For astatine, the first ionization energy is 9.32 eV. For radon, the first ionization energy is 10.75 eV. The first ionization energy of francium is 4.07 eV. Tables give the first ionization energy of radium as 5.28 eV. Actinium's first ionization energy is 5.38 eV. In the gas phase, thorium has a first ionization energy of 6.31 eV as a free atom.